Sr5Ge2N6 (space group C2/c, monoclinic) by HSE06 hybrid DFT => ion-clamped dielectric constant 4.89, real part of the refractive index 2.21, optical birefringence 0.013, electronic zero-frequency reflectivity R(0) 0.142, electronic polarizability 30.6 Å³ per formula unit
FeAlW2O8 (space group P-1) by HSE06 hybrid DFT => ion-clamped dielectric constant 7.99, real part of the refractive index 2.83, optical birefringence 0.715, electronic zero-frequency reflectivity R(0) 0.228, electronic polarizability 20.9 Å³ per formula unit
CuLaOSe (space group P4/nmm, tetragonal) by r2SCAN meta-GGA => ion-clamped dielectric constant 7.15, ionic dielectric constant 12.5, real part of the refractive index 2.67, optical birefringence 0.205, electronic zero-frequency reflectivity R(0) 0.208, electronic polarizability 11.6 Å³ per formula unit
BaSO4 (space group Cmcm) by HSE06 hybrid DFT => ion-clamped dielectric constant 2.40, real part of the refractive index 1.55, optical birefringence 0.051, electronic zero-frequency reflectivity R(0) 0.046, electronic polarizability 7.75 Å³ per formula unit [lab value: BaSO4 (barite, Pnma): refractive index = 1.636, size of the birefringence = 0.012 (at 589 nm, approximate value)]
Cr8O21 (space group P-1, triclinic) by r²SCAN+U and HSE06 (remark: has imaginary modes) => ion-clamped dielectric constant 3.96, real part of the refractive index 1.99, optical birefringence 0.178, electronic zero-frequency reflectivity R(0) 0.110, electronic polarizability 48.1 Å³ per formula unit, highest longitudinal-optic (LO) polar mode frequency 1097 cm-1
HoNa3Cl6 (space group P21/c, monoclinic) by r²SCAN and r²SCAN+rVV10 => ion-clamped dielectric constant 2.70, real part of the refractive index 1.64, optical birefringence 0.010, electronic zero-frequency reflectivity R(0) 0.059, electronic polarizability 20.8 Å³ per formula unit, highest longitudinal-optic (LO) polar mode frequency 301 cm-1
La2HfSe5 (space group Pnma) by HSE06 hybrid DFT => ion-clamped dielectric constant 8.76, real part of the refractive index 2.96, optical birefringence 0.095, electronic zero-frequency reflectivity R(0) 0.245, electronic polarizability 34.5 Å³ per formula unit
Mo2Ba3O9 (space group R-3c, rhombohedral) by HSE06 hybrid DFT => ion-clamped dielectric constant 3.95, real part of the refractive index 1.99, optical birefringence 0.025, electronic zero-frequency reflectivity R(0) 0.109, electronic polarizability 24.4 Å³ per formula unit
CaAg2RhF8 (space group P2/m) by PBEsol+U (remark: has imaginary modes) => ion-clamped dielectric constant 3.26, real part of the refractive index 1.81, optical birefringence 0.274, electronic zero-frequency reflectivity R(0) 0.083, electronic polarizability 19.2 Å³ per formula unit, highest longitudinal-optic (LO) polar mode frequency 623 cm-1
Y4O4S3 (space group Amm2) by r2SCAN meta-GGA => ion-clamped dielectric constant 5.47, ionic dielectric constant 11.2, real part of the refractive index 2.34, optical birefringence 0.550, electronic zero-frequency reflectivity R(0) 0.161, electronic polarizability 26.6 Å³ per formula unit
TiAg2TeO6 (space group R3, rhombohedral) by HSE06 hybrid DFT => ion-clamped dielectric constant 4.44, real part of the refractive index 2.11, optical birefringence 0.131, electronic zero-frequency reflectivity R(0) 0.127, electronic polarizability 16.8 Å³ per formula unit
Sn3Mg2O8 (space group P63mc, hexagonal) by HSE06 hybrid DFT => ion-clamped dielectric constant 3.39, real part of the refractive index 1.84, optical birefringence 0.176, electronic zero-frequency reflectivity R(0) 0.088, electronic polarizability 16.7 Å³ per formula unit
Nb2Sr3O8 (space group R-3m, rhombohedral) by HSE06 hybrid DFT => ion-clamped dielectric constant 3.30, real part of the refractive index 1.82, optical birefringence 0.034, electronic zero-frequency reflectivity R(0) 0.084, electronic polarizability 21.1 Å³ per formula unit
Mg3Si2O5(OH)4 (space group P31m) by HSE06 hybrid DFT => ion-clamped dielectric constant 2.40, real part of the refractive index 1.55, optical birefringence 0.007, electronic zero-frequency reflectivity R(0) 0.047, electronic polarizability 13.4 Å³ per formula unit [lab value: size of the birefringence = 0.008 (lizardite, at 589 nm); Mg3Si2O5(OH)4 (antigorite): refractive index = 1.56 (at 589 nm)]
Au2AgO4 (space group I41/a, tetragonal) by r²SCAN and HSE06 => ion-clamped dielectric constant 8.93, ionic dielectric constant 3.29, real part of the refractive index 2.99, optical birefringence 0.230, electronic zero-frequency reflectivity R(0) 0.249, electronic polarizability 15.7 Å³ per formula unit
CuAgF6 (space group R-3, rhombohedral) by HSE06 hybrid DFT => ion-clamped dielectric constant 5.25, real part of the refractive index 2.29, optical birefringence 0.144, electronic zero-frequency reflectivity R(0) 0.154, electronic polarizability 14.0 Å³ per formula unit
AgPtS2O8 (space group C2/m, monoclinic) by HSE06 hybrid DFT => ion-clamped dielectric constant 3.46, real part of the refractive index 1.86, optical birefringence 0.098, electronic zero-frequency reflectivity R(0) 0.090, electronic polarizability 17.0 Å³ per formula unit
WMg3O6 (space group R-3, rhombohedral) by HSE06 hybrid DFT => ion-clamped dielectric constant 3.62, real part of the refractive index 1.90, optical birefringence 0.029, electronic zero-frequency reflectivity R(0) 0.097, electronic polarizability 12.1 Å³ per formula unit
NiCO3 (space group R-3c, rhombohedral) by r²SCAN+U and HSE06 => ion-clamped dielectric constant 3.36, ionic dielectric constant 3.10, real part of the refractive index 1.83, optical birefringence 0.232, electronic zero-frequency reflectivity R(0) 0.087, electronic polarizability 4.74 Å³ per formula unit [lab value: refractive index = 1.721 (at 589 nm, along c, optical examination in visible light)]
BN (space group P-6m2, hexagonal) by HSE06 hybrid DFT => ion-clamped dielectric constant 3.80, real part of the refractive index 1.95, optical birefringence 0.480, electronic zero-frequency reflectivity R(0) 0.103, electronic polarizability 2.03 Å³ per formula unit [lab value: BN (hexagonal layered (hBN), P63/mmc): size of the birefringence = 0.9 (single crystal, at 250 nm, optically negative, imaging spectroscopic ellipsometry); BN (phase not stated): electronic permittivity = 4.5; BN (zinc blende, F-43m): refractive index = 2.1 (300 K, infrared)]
Sc2CrIrO8 (space group Cmmm) by HSE06 hybrid DFT => ion-clamped dielectric constant 8.39, real part of the refractive index 2.90, optical birefringence 1.063, electronic zero-frequency reflectivity R(0) 0.237, electronic polarizability 22.5 Å³ per formula unit
AgVS2O8 (space group R-3, rhombohedral) by r²SCAN+U and HSE06 => ion-clamped dielectric constant 3.14, ionic dielectric constant 10.9, real part of the refractive index 1.77, optical birefringence 0.027, electronic zero-frequency reflectivity R(0) 0.078, electronic polarizability 14.1 Å³ per formula unit
glaserite-type V2ScK3O8 by HSE06 hybrid DFT => ion-clamped dielectric constant 3.19, real part of the refractive index 1.79, optical birefringence 0.014, electronic zero-frequency reflectivity R(0) 0.080, electronic polarizability 21.5 Å³ per formula unit
BaGe2O5 (space group P21/c, monoclinic) by r²SCANh => ion-clamped dielectric constant 3.22, lowest optical phonon frequency at Γ 63 cm-1, highest phonon frequency at Γ with the non-analytical term correction 898 cm-1